Computed values

TlErS<sub>2</sub> [R-3m] / r²SCAN+rVV10 / pressure coefficient of the highest-frequency mode 4.8 cm-1/GPa / Grüneisen constant of the highest-frequency vibration 0.94 / lowest Grüneisen parameter among modes from 50 cm-1 upward 0.94 / B<sub>0</sub> 55 GPa
dilithium peroxide [P-6m2] / r²SCAN / Kurtz–Perry effective second-harmonic generation coefficient d<sub>KP</sub> 0.92 pm/V / maximum second-order NLO coefficient d for co-polarized fundamental and SH waves 1.34 pm/V / nonlinear optical Miller delta δ<sub>M</sub> 0.176 pm/V
Fe<sub>4</sub>Rh [I4/m] / r²SCAN-L / average DOS within approximately ±0.2 eV of the Fermi level 0.593 states/eV per atom / spin polarization P close to the Fermi level 5.24 % / max. atomic spin moment m<sub>s</sub> 2.681 Bohr magnetons
AgNiSe3 [C2/m] / HSE / calculated band-gap energy 0.2 eV
Ca<sub>2</sub>NiTeO<sub>6</sub> [P2<sub>1</sub>/c] / r²SCAN+U / heat of formation -2.2 eV atom⁻¹
stibnite Sb2S3 [Pnma], S on Sb's site, site 4c at 0.03 0.25 0.17, in the growth that favours it most / r²SCAN+rVV10 with HSE06 band edges (remark: further charges may be stable) / defect formation energy of the +1 charge state for E<sub>F</sub> at the valence band edge 0.34 eV / defect formation energy of the -1 charge state for E<sub>F</sub> at the valence band edge 1.50 eV
GeNb<sub>2</sub>O<sub>6</sub> [C2/c] / r²SCAN shifted to the HSE06 gap / lowest photon energy with direct absorption coefficient α<sub>dir</sub> ≥ 1 μm⁻¹ 2.80 eV / calculated onset energy in excess of the band gap E<sub>g</sub> 0.07 eV / lowest photon energy with direct absorption coefficient α<sub>dir</sub> ≥ 10 μm⁻¹ 3.00 eV / 589 nm absorption coefficient due to k-conserving transitions 0.00 per μm / ideal solar cell efficiency η (thickness L = 0.5 μm, direct absorption) 6.8 %
ordered Cd<sub>0.25</sub>Zn<sub>0.75</sub>Se [P-43m] / derived from a search for surface states (r²SCAN+rVV10) / surface-to-bulk band gap ratio (semilocal DFT) 98 %
ZrMoN [P4/nmm] / r²SCAN, from the optical spectrum / intraband plasma frequency 5.03 eV
tantalum digermanide [Fddd] / GGA-PBEsol / V/N 18 Å^3/atom [lab value: TaGe2 (P6222): volume 15.79 Å³/atom (diffraction)]
Zr<sub>5</sub>Pb<sub>3</sub> on a Ge(001) substrate / r²SCAN with HSE06 band edges (remark: this method failed its lab check) / barrier height Φ<sub>Bn</sub> 0.43 eV / barrier height Φ<sub>Bp</sub> 0.22 eV
stannic selenite [P2<sub>1</sub>/c] / r²SCAN / Sn-projected ⟨ω<sub>ph</sub>⟩ 203 cm⁻¹ / Se-projected ⟨ω<sub>ph</sub>⟩ 258 cm⁻¹ / O-projected ⟨ω<sub>ph</sub>⟩ 438 cm⁻¹
BaAlSi [P6<sub>3</sub>/mmc] / r²SCAN / partial DOS of Ba 5d states at E<sub>F</sub> per eV and Ba atom 0.77 / partial DOS of Al 3p states at E<sub>F</sub> per eV and Al atom 0.33 / partial DOS of Si 3p states at E<sub>F</sub> per eV and Si atom 0.16
Hf3Zr2RuN6 [P3m1] / HSE / V/N 12 Å^3/atom
P41212 Ti5Si4(001) on Fm-3m RbCl(100) / r²SCAN+rVV10 / shortest interatomic distance across the interface 2.49 Å / dipole potential step across the interface 1.97 eV
C2H4AlCl4Cu [Pna21] / r²SCAN+rVV10 shifted to the HSE06 gap / long-wavelength refractive index 1.68 / ε<sub>∞</sub> 2.83 / refractive index at a wavelength of 589 nm 1.71 / optical birefringence (λ → ∞) 0.047 / optical birefringence at 589 nm 0.053 / constringence 44